DFT results

barium strontium antimonide (Ba2Sr2Sb3) (space group C2/m) / r²SCAN+rVV10 / electron effective mass at 15° from the c axis: 0.42 m_0 / m_e* along b: 0.85 m_0 / m_e* at 15° from the (100) plane normal: 2.6 m_0
Hf0.733Zn0.267Rh (space group Pm-3m), chemically disordered alloy / r2SCAN meta-GGA (remark: The cell didn't keep the structure that is given, since it was strained by 7%, so its values are those of a distorted form) / cell volume per atom: 16.2 Å³ per atom
MnFeB2 (space group Pmn21) / r²SCAN with spin–orbit coupling / spin contribution to the magnetization: 1.48 T; vs experiment: MnFeB2 (alloy, Pnma): saturation moment per atom 0.6816 μB (magnetometry)
LaAu2Ag2 intermetallic (space group I4/mmm) / HSE06 hybrid DFT / lowest ω_opt(Γ) (< 0 if imaginary): 64.74 cm^-1
lanthanum telluride (La3Te4) (space group I-43d) / r2SCAN meta-GGA / maximum phonon energy: 16 meV
Ni24Pt5 intermetallic (space group I-43m) / r2SCAN meta-GGA / total DOS at the Fermi energy calculated with SOC: 1.24 per eV per atom / spin-orbit-corrected cohesive energy E_coh: 4.65 eV/atom
Pb2AuBr6 (space group P21/c) / r²SCAN+rVV10 / mean energy of the filled bromine 4p states measured from the valence band edge: -2.57 eV
silver zinc gallium oxide (AgZn2GaO4) (space group I-42m), zinc on the gallium site (ZnGa) / DD-RSH-CAM (remark: further charges may be stable) / ε(0/1-) − E_v: 1.22 eV / E_c − ε(0/1-): 1.50 eV
Rb3(O2)2F (space group Immm) / r2SCAN meta-GGA / formation energy: -1.39 eV/atom
yttrium silver tungsten oxide (YAgW2O8) (space group P-1) / r²SCAN shifted to the HSE06 gap / E_onset (direct absorption, α = 1/μm): 3.37 eV / theoretical blueshift of the absorption onset from the bandgap: 0.37 eV / E_onset (direct absorption, α = 10/μm): 3.86 eV / α_dir(589 nm): 0.00 per μm / ideal solar cell efficiency for a 0.5 μm thick absorber with direct absorption only: 1.6 %
alpha-Na3PO4 (space group P-421c) / r2SCAN meta-GGA / mean Bader effective charge Q_B of Na: 0.88 e / mean Bader effective charge Q_B of P: 3.84 e / mean Bader effective charge Q_B of O: -1.62 e
Na5CuO2S (space group P4/mmm) / r2SCAN meta-GGA / mean Bader effective charge Q_B of Na: 0.84 e / mean Bader effective charge Q_B of Cu: 0.29 e / mean Bader effective charge Q_B of O: -1.42 e / mean Bader effective charge Q_B of S: -1.66 e